First-principles data

Q: What does r2SCAN+rVV10 give for BaPb$_2$S$_3$ in C2/m?
A: The conduction-band density of states effective mass is 0.78 mₑ, the lightest principal electron mass is 0.19 mₑ, the heaviest principal electron mass is 5.32 mₑ, the energy separation to the next conduction band at the CBM is 0.86 eV, the DOS effective mass m$_d$* for holes is 0.84 mₑ and the m$_h$* along the lightest direction is 0.23 mₑ.

Q: What does r²SCAN give for Sr$_2$Mn$_2$SbAsF$_2$ in P4mm?
A: The conduction-band density of states effective mass is 3.29 mₑ, the lightest principal electron mass is 2.31 mₑ, the heaviest principal electron mass is 13.71 mₑ, the energy separation to the next conduction band at the CBM is 0.04 eV, the DOS effective mass m$_d$* for holes is 2.39 mₑ and the m$_h$* along the lightest direction is 0.33 mₑ.

Task: estimate the r2SCAN+rVV10 result for RhTe$_6$Cl$_3$ in R-3c.
Answer: conduction-band density of states effective mass 2.91 mₑ, lightest principal electron mass 0.58 mₑ, heaviest principal electron mass 1.43 mₑ, energy separation to the next conduction band at the CBM 0.12 eV, DOS effective mass m$_d$* for holes 1.09 mₑ and m$_h$* along the lightest direction 0.56 mₑ

Task: estimate the r2SCAN+U result for Li3MnBr5 in P1.
Answer: conduction-band density of states effective mass 1.43 mₑ, minimum energy separation to the next conduction band for states near the CBM 0.04 eV, lightest principal electron mass 3.00 mₑ, heaviest principal electron mass 4.09 mₑ, energy separation to the next conduction band at the CBM 2.56 eV and DOS effective mass m$_d$* for holes 2.60 mₑ

Task: estimate the r2SCAN+rVV10 result for Mn$_3$GeS$_4$ in I4/mmm.
Answer: conduction-band density of states effective mass 0.54 mₑ, lightest principal electron mass 0.29 mₑ, heaviest principal electron mass 1.40 mₑ, energy separation to the next conduction band at the CBM 0.10 eV, DOS effective mass m$_d$* for holes 0.41 mₑ and m$_h$* along the lightest direction 0.11 mₑ

Task: estimate the r²SCAN result for TlSeH in I4/m.
Answer: conduction-band density of states effective mass 0.48 mₑ, lightest principal electron mass 0.27 mₑ, heaviest principal electron mass 0.34 mₑ, energy separation to the next conduction band at the CBM 0.00 eV, DOS effective mass m$_d$* for holes 0.36 mₑ and m$_h$* along the lightest direction 0.21 mₑ

Task: estimate the r2SCAN+rVV10 result for NaCrSe$_2$ in R-3m.
Answer: conduction-band density of states effective mass 1.25 mₑ, lightest principal electron mass 0.47 mₑ, heaviest principal electron mass 0.74 mₑ, energy separation to the next conduction band at the CBM 1.13 eV, DOS effective mass m$_d$* for holes 2.44 mₑ and m$_h$* along the lightest direction 1.57 mₑ

Task: estimate the r²SCAN result for Si$_{12}$O$_{23}$ in P2$_1$.
Answer: conduction-band density of states effective mass 0.93 mₑ, lightest principal electron mass 0.34 mₑ, energy separation to the next conduction band at the CBM 0.13 eV, DOS effective mass m$_d$* for holes 1.15 mₑ, m$_h$* along the lightest direction 0.38 mₑ and energy separation to the next band at the valence band maximum 1.18 eV

Q: What does r2SCAN+rVV10 give for Li2GeF6 in P-31m?
A: The conduction-band density of states effective mass is 0.86 mₑ, the lightest principal electron mass is 0.87 mₑ, the heaviest principal electron mass is 0.88 mₑ, the energy separation to the next conduction band at the CBM is 5.00 eV, the DOS effective mass m$_d$* for holes is 33.15 mₑ and the m$_h$* along the lightest direction is 6.60 mₑ.

Task: estimate the r2SCAN+rVV10 result for Ca$_2$SBr$_2$ in R-3m.
Answer: conduction-band density of states effective mass 4.04 mₑ, lightest principal electron mass 0.58 mₑ, energy separation to the next conduction band at the CBM 1.94 eV, DOS effective mass m$_d$* for holes 1.43 mₑ, m$_h$* along the lightest direction 0.64 mₑ and largest principal effective mass of holes 2.12 mₑ

Task: estimate the r2SCAN+rVV10 result for Sc$_2$CI$_2$ in R-3m.
Answer: conduction-band density of states effective mass 2.79 mₑ, lightest principal electron mass 0.53 mₑ, heaviest principal electron mass 14.14 mₑ, energy separation to the next conduction band at the CBM 2.37 eV, DOS effective mass m$_d$* for holes 1.45 mₑ and m$_h$* along the lightest direction 0.47 mₑ

In experiments on SrTiO3 (I4/mcm), the electron mass is 1.5 m_e (single crystal, quantum oscillations).
Task: estimate the r²SCAN result for antiferrodistortive strontium titanate.
Answer: conduction-band density of states effective mass 2.31 mₑ, lightest principal electron mass 0.63 mₑ, heaviest principal electron mass 0.75 mₑ, energy separation to the next conduction band at the CBM 0.00 eV, DOS effective mass m$_d$* for holes 5.38 mₑ and m$_h$* along the lightest direction 1.24 mₑ